Calculated properties

We ran PET-OMat-S (machine-learned potential) on cubic HfAuCu4 in F-43m (+2% biaxial strain in the (001) plane) and found that its lowest ω_opt(Γ) (< 0 if imaginary) is 87.84 cm⁻¹. When trigonal SrNiSO6 in P312 is calculated with HISS+SOC, the lowest ω_opt(Γ) (< 0 if imaginary) is 134.8 cm⁻¹. When rhombohedral In4GaP2Sb3 in R3m is calculated with N12, the lowest ω_opt(Γ) (< 0 if imaginary) is 25.44 cm⁻¹. We ran r²SCAN on orthorhombic FrK4Br5 in Immm (+3.6% uniaxial strain along [010], other dimensions held) and found that its lowest ω_opt(Γ) (< 0 if imaginary) is 24.41 cm⁻¹, its average high-frequency dielectric constant is 2.423 and its orientationally averaged refractive index in the long-wavelength limit is 1.557. When orthorhombic HfSnGe2O8 in Pmmm is calculated with r²SCAN, the lowest ω_opt(Γ) (< 0 if imaginary) is 88.25 cm⁻¹. When rhombohedral YCrO3 in R-3c (on the lattice of LaCrO3) is calculated with GGA-PBEsol, the lowest ω_opt(Γ) (< 0 if imaginary) is -138.7 cm⁻¹. When monoclinic BiScS3 in P21/m is calculated with r²SCAN, the lowest ω_opt(Γ) (< 0 if imaginary) is 43.36 cm⁻¹, the direction-averaged lattice contribution to the thermal conductivity at 300 K is 3.121 W m⁻¹ K⁻¹ and the mean phonon thermal conductivity κph at 300 K, excluding phonon-isotope scattering is 3.127 W m⁻¹ K⁻¹. When rhombohedral ordered Sn0.4Si0.1Ge0.5 in R3m (at 0.5 GPa) is calculated with r²SCAN, the lowest ω_opt(Γ) (< 0 if imaginary) is 31.72 cm⁻¹. We ran r²SCAN on Ba2Zn2SiPb in P-6m2 (+2.25% shear strain between [1-100] and [11-20]) and found that its lowest ω_opt(Γ) (< 0 if imaginary) is 45.29 cm⁻¹. When tetragonal TiSnO4 in I-4m2 (+4.5% biaxial strain in the (001) plane) is calculated with GGA-PBEsol, the lowest ω_opt(Γ) (< 0 if imaginary) is -160.1 cm⁻¹. When NaH2N in P-421m is calculated with PET-OMat-S+D3(BJ) (machine-learned potential), the lowest ω_opt(Γ) (< 0 if imaginary) is 142.2 cm⁻¹. We ran GGA-PBEsol on trigonal AlHfNbO6 in P-31c and found that its lowest ω_opt(Γ) (< 0 if imaginary) is -38.52 cm⁻¹, its average high-frequency dielectric constant is 5.244, its orientationally averaged refractive index in the long-wavelength limit is 2.290 and its double refraction (ne − no) is -0.344. When hexagonal SrPtO3 in P63mc is calculated with GGA-PBEsol, the lowest ω_opt(Γ) (< 0 if imaginary) is -137.8 cm⁻¹, the average high-frequency dielectric constant is 4.944 and the orientationally averaged refractive index in the long-wavelength limit is 2.224. We ran r²SCAN on monoclinic Ti4Co7Ni in P2/m (at 5 GPa) and found that its lowest ω_opt(Γ) (< 0 if imaginary) is -36.65 cm⁻¹. When Sn6STe5 in P-3m1 (at 1 GPa) is calculated with SG4, the lowest ω_opt(Γ) (< 0 if imaginary) is 35.03 cm⁻¹. When orthorhombic ordered Ga0.25Al0.75N in Amm2 is calculated with GGA-PBEsol, the lowest ω_opt(Γ) (< 0 if imaginary) is 168.6 cm⁻¹, the direction-averaged lattice contribution to the thermal conductivity at 300 K is 122.9 W m⁻¹ K⁻¹ and the mean phonon thermal conductivity κph at 300 K, excluding phonon-isotope scattering is 128.3 W m⁻¹ K⁻¹. When orthorhombic B3AlP3As in Amm2 (at 4.5 GPa) is calculated with MACE-MPA-0 (machine-learned potential), the lowest ω_opt(Γ) (< 0 if imaginary) is 82.62 cm⁻¹. When PdPtBr6 in R-3 is calculated with r²SCAN (remark: doubtful: a missing or small moment may come from starting with too little spin, or none), the lowest ω_opt(Γ) (< 0 if imaginary) is 58.47 cm⁻¹. When ScRh3 in Pm-3m is calculated with PET-OMAD-S (machine-learned potential), the lowest ω_opt(Γ) (< 0 if imaginary) is 155.4 cm⁻¹. We ran r²SCAN on orthorhombic CdP2 in Pna21 and found that its lowest ω_opt(Γ) (< 0 if imaginary) is 57.27 cm⁻¹, its direction-averaged lattice contribution to the thermal conductivity at 300 K is 9.287 W m⁻¹ K⁻¹ and its mean phonon thermal conductivity κph at 300 K, excluding phonon-isotope scattering is 9.475 W m⁻¹ K⁻¹. In the lab, CdP2 (P43212) shows a thermal conductivity of 15 W/(m K) (single crystal, 300 K). We ran PET-OMat-S (machine-learned potential) on monoclinic AgBS2 in P21 and found that its lowest ω_opt(Γ) (< 0 if imaginary) is 35.27 cm⁻¹. We ran SevenNet-0 (machine-learned potential) on orthorhombic NiZnAl in Pmmm (remark: doubtful: it relaxed to a cell whose proportions differ from the given one's by over 8%) and found that its lowest ω_opt(Γ) (< 0 if imaginary) is 87.52 cm⁻¹. When KCd2BO3BrCl in R3 (on the lattice of RbCd2BO3BrCl) is calculated with r²SCAN, the lowest ω_opt(Γ) (< 0 if imaginary) is 29.07 cm⁻¹. When tetragonal La2MnO2 in I4/mmm is calculated with PET-OMat-S (machine-learned potential) (remark: not the ground state; doubtful: it relaxed to a cell whose proportions differ from the given one's by over 8%), the lowest ω_opt(Γ) (< 0 if imaginary) is 90.46 cm⁻¹.